First-principles data

At the an independent-particle absorption spectrum (r2SCAN, shifted to HSE06's gap) level, perovskite HfS3Sr shows an ion-clamped dielectric constant within the independent-particle approximation (IPA) of 6.48, an IPA birefringence Δn(0) in the static limit of 0.137, an independent-particle refractive index in the long-wavelength limit of 2.55, a polarization-dependent absorption edge shift of 0.38 eV and a calculated energy of the absorption threshold above the fundamental gap of 0.98 eV.
According to r2SCAN+rVV10 with independent particles and r2SCAN+rVV10's gap, In2MgP4Sn (space group Pmn21) has an ion-clamped dielectric constant within the independent-particle approximation (IPA) of 9.04 and a polarization-dependent absorption edge shift of 0.10 eV.
According to r2SCAN with independent particles and HSE06's gap, Li4S4Si (space group Pnma) has an ion-clamped dielectric constant within the independent-particle approximation (IPA) of 4.04, an Abbe number V_d of 26.8, a polarization-dependent absorption edge shift of 0.29 eV and an α(589 nm) of 0.00 per μm.
At the r2SCAN with independent particles and HSE06's gap level, C5O10Rb4 (space group P2/m) (gap: HSE06, wavelength: 589, thickness: 500) shows an ion-clamped dielectric constant within the independent-particle approximation (IPA) of 2.40.
At the r2SCAN with independent particles and vdW-DF-cx's gap level, γ-GaSe (space group R3m) shows an ion-clamped dielectric constant within the independent-particle approximation (IPA) of 8.77 and a polarization-dependent absorption edge shift of 1.16 eV. As measured, GaSe (phase not stated) has an electronic permittivity of 6.55.
At the an independent-particle absorption spectrum (r2SCAN+D4, shifted to HSE06's gap) level, Cl4OW (space group I4) shows an ion-clamped dielectric constant within the independent-particle approximation (IPA) of 4.72, an IPA birefringence Δn(0) in the static limit of 0.275, an independent-particle refractive index in the long-wavelength limit of 2.17 and a calculated energy of the absorption threshold above the fundamental gap of 0.13 eV.
At the r2SCAN+rVV10 with independent particles and HSE06's gap level, Hg3O8P2Zn2 (space group P21/c) shows an ion-clamped dielectric constant within the independent-particle approximation (IPA) of 4.31, an Abbe number V_d of 10.4, a polarization-dependent absorption edge shift of 0.78 eV and an α(589 nm) of 0.00 per μm.
According to r2SCAN+rVV10 with independent particles and HSE06's gap, WZ InP has an ion-clamped dielectric constant within the independent-particle approximation (IPA) of 8.89, a polarization-dependent absorption edge shift of 0.10 eV, a theoretical maximum solar cell efficiency for a film 500 nm thick of 29.0 % and an α(589 nm) of 4.29 per μm. In the lab, InP (F-43m) shows an electronic permittivity of 9.61.
According to r2SCAN with independent particles and HSE06's gap, Hg2Mo2O7 (space group P-1) has an ion-clamped dielectric constant within the independent-particle approximation (IPA) of 5.79, a polarization-dependent absorption edge shift of 0.50 eV, a theoretical maximum solar cell efficiency for a film 500 nm thick of 4.6 % and an α(589 nm) of 0.00 per μm.
According to r2SCAN with independent particles and HSE06's gap, AgMoO2(AsO4) (space group Pnma) has an ion-clamped dielectric constant within the independent-particle approximation (IPA) of 4.49, an Abbe number V_d of 15.4, a polarization-dependent absorption edge shift of 0.13 eV, a theoretical maximum solar cell efficiency for a film 500 nm thick of 1.7 % and an α(589 nm) of 0.00 per μm.
At the r2SCAN with independent particles and G0W0's gap level, double perovskite Ca2O6SiTi shows an ion-clamped dielectric constant within the independent-particle approximation (IPA) of 4.07, an Abbe number V_d of 33.2, a polarization-dependent absorption edge shift of 0.00 eV and an α(230 nm) of 9.69 per μm.
According to r2SCAN+rVV10 with independent particles and HSE06's gap, CuRb2Se4Ta (space group Fddd) has an ion-clamped dielectric constant within the independent-particle approximation (IPA) of 5.01, an Abbe number V_d of 9.3, a polarization-dependent absorption edge shift of 0.23 eV, a theoretical maximum solar cell efficiency for a film 500 nm thick of 3.0 % and an α(589 nm) of 0.00 per μm.
At the r2SCAN+rVV10 with independent particles and HSE06's gap level, I-phase Cu2MoS4 shows an ion-clamped dielectric constant within the independent-particle approximation (IPA) of 7.79, a polarization-dependent absorption edge shift of 0.19 eV and an α(589 nm) of 0.00 per μm.
According to r2SCAN with independent particles and HSE06's gap, AsMoO6Rb (space group Ima2) has an ion-clamped dielectric constant within the independent-particle approximation (IPA) of 4.52, an Abbe number V_d of 14.4, a polarization-dependent absorption edge shift of 0.17 eV and an α(589 nm) of 0.00 per μm.
According to an independent-particle absorption spectrum (r2SCAN, shifted to HSE06's gap), LiAg3O2 (space group Ibam) has an ion-clamped dielectric constant within the independent-particle approximation (IPA) of 6.29, an IPA birefringence Δn(0) in the static limit of 0.061, an independent-particle refractive index in the long-wavelength limit of 2.51, a polarization-dependent absorption edge shift of 0.35 eV and a calculated energy of the absorption threshold above the fundamental gap of 0.57 eV.
At the r2SCAN with independent particles and r2SCAN+rVV10's gap level, CsHgTeF (space group Cmc21) (gap: own, wavelength: 589, thickness: 500) shows an ion-clamped dielectric constant within the independent-particle approximation (IPA) of 6.60.
At the r2SCAN with independent particles and r2SCAN's gap level, C2N2PbS2 (space group C2/c) (gap: own, wavelength: 589, thickness: 500) shows an ion-clamped dielectric constant within the independent-particle approximation (IPA) of 5.59.
At the r2SCAN+rVV10 with independent particles and HSE06's gap level, K2NbP2 (space group Ibam) shows an ion-clamped dielectric constant within the independent-particle approximation (IPA) of 8.60, a polarization-dependent absorption edge shift of 0.77 eV and an α(589 nm) of 5.14 per μm.
At the r2SCAN with independent particles and HSE06's gap level, BaCaO6SeSr (space group F-43m) shows an ion-clamped dielectric constant within the independent-particle approximation (IPA) of 3.56, an Abbe number V_d of 49.8, a polarization-dependent absorption edge shift of 0.00 eV and an α(589 nm) of 0.00 per μm.
According to r2SCAN+rVV10 with independent particles and r2SCAN+rVV10's gap, AsKMg (space group P4/nmm) has an ion-clamped dielectric constant within the independent-particle approximation (IPA) of 6.59 and a polarization-dependent absorption edge shift of 0.43 eV.
At the r2SCAN+rVV10 with independent particles and HSE06's gap level, Cl6Cs2InSb (space group Fm-3m) shows an ion-clamped dielectric constant within the independent-particle approximation (IPA) of 6.28, a polarization-dependent absorption edge shift of 0.00 eV and an α(589 nm) of 13.90 per μm.
At the r2SCAN with independent particles and HSE06's gap level, T2-Al2C2Mg (gap: HSE06, wavelength: 589, thickness: 500) shows an ion-clamped dielectric constant within the independent-particle approximation (IPA) of 6.91.
At the r2SCAN+rVV10 with independent particles and HSE06's gap level, O2S3Sb2Sr2 (space group C2/c) shows an ion-clamped dielectric constant within the independent-particle approximation (IPA) of 7.13, a polarization-dependent absorption edge shift of 0.72 eV, a theoretical maximum solar cell efficiency for a film 500 nm thick of 13.8 % and an α(589 nm) of 0.00 per μm.
At the r2SCAN with independent particles and HSE06's gap level, sulvanite-type Cu3S4Ta shows an ion-clamped dielectric constant within the independent-particle approximation (IPA) of 6.06, an Abbe number V_d of 11.7, a polarization-dependent absorption edge shift of 0.00 eV, a theoretical maximum solar cell efficiency for a film 500 nm thick of 1.2 % and an α(589 nm) of 0.00 per μm.
At the r2SCAN+rVV10 with independent particles and HSE06's gap level, Ba2F2KNbS4 (space group P-1) shows an ion-clamped dielectric constant within the independent-particle approximation (IPA) of 4.18, an Abbe number V_d of 12.0, a polarization-dependent absorption edge shift of 0.29 eV, a theoretical maximum solar cell efficiency for a film 500 nm thick of 1.4 % and an α(589 nm) of 0.00 per μm.
At the r2SCAN+rVV10 with independent particles and HSE06's gap level, InOI (space group Pmmn) shows an ion-clamped dielectric constant within the independent-particle approximation (IPA) of 4.73, a polarization-dependent absorption edge shift of 0.57 eV, a theoretical maximum solar cell efficiency for a film 500 nm thick of 10.1 % and an α(589 nm) of 0.00 per μm.
According to r2SCAN+rVV10 with independent particles and HSE06's gap, Cl4Cs2Pd (space group P4/mmm) has an ion-clamped dielectric constant within the independent-particle approximation (IPA) of 2.83, an Abbe number V_d of 28.2, a polarization-dependent absorption edge shift of 1.75 eV, a theoretical maximum solar cell efficiency for a film 500 nm thick of 0.1 % and an α(589 nm) of 0.00 per μm.
According to an independent-particle absorption spectrum (r2SCAN, shifted to HSE06's gap), Hf2O7Sc2 (space group Amm2) has an ion-clamped dielectric constant within the independent-particle approximation (IPA) of 4.26, a polarization-dependent absorption edge shift of 0.20 eV, an α(589 nm) of 0.00 per μm, a birefringence value (Δn) at λ = 589 nm of 0.033 and a calculated energy of the absorption threshold above the fundamental gap of 0.33 eV.
According to r2SCAN with independent particles and HSE06's gap, BeF4In2 (space group Pnma) has an ion-clamped dielectric constant within the independent-particle approximation (IPA) of 3.79, an Abbe number V_d of 9.4, a polarization-dependent absorption edge shift of 0.06 eV, a theoretical maximum solar cell efficiency for a film 500 nm thick of 1.6 % and an α(589 nm) of 0.00 per μm.
At the an independent-particle absorption spectrum (r2SCAN+rVV10, shifted to HSE06's gap) level, K2BaSrAs2 (space group R3m) shows an ion-clamped dielectric constant within the independent-particle approximation (IPA) of 5.87, an IPA birefringence Δn(0) in the static limit of 0.010, an independent-particle refractive index in the long-wavelength limit of 2.42, a polarization-dependent absorption edge shift of 0.03 eV and a calculated energy of the absorption threshold above the fundamental gap of 0.35 eV.
At the an independent-particle absorption spectrum (r2SCAN+D4, shifted to HSE06's gap) level, ClPSi (space group Pnnm) shows an ion-clamped dielectric constant within the independent-particle approximation (IPA) of 5.41, a polarization-dependent absorption edge shift of 0.15 eV and a calculated energy of the absorption threshold above the fundamental gap of 0.45 eV.
At the an independent-particle absorption spectrum (r2SCAN+D4, shifted to HSE06's gap) level, ISbSe (space group Pnma) shows an ion-clamped dielectric constant within the independent-particle approximation (IPA) of 10.11, an IPA birefringence Δn(0) in the static limit of 0.588, an independent-particle refractive index in the long-wavelength limit of 3.18 and a calculated energy of the absorption threshold above the fundamental gap of 0.11 eV.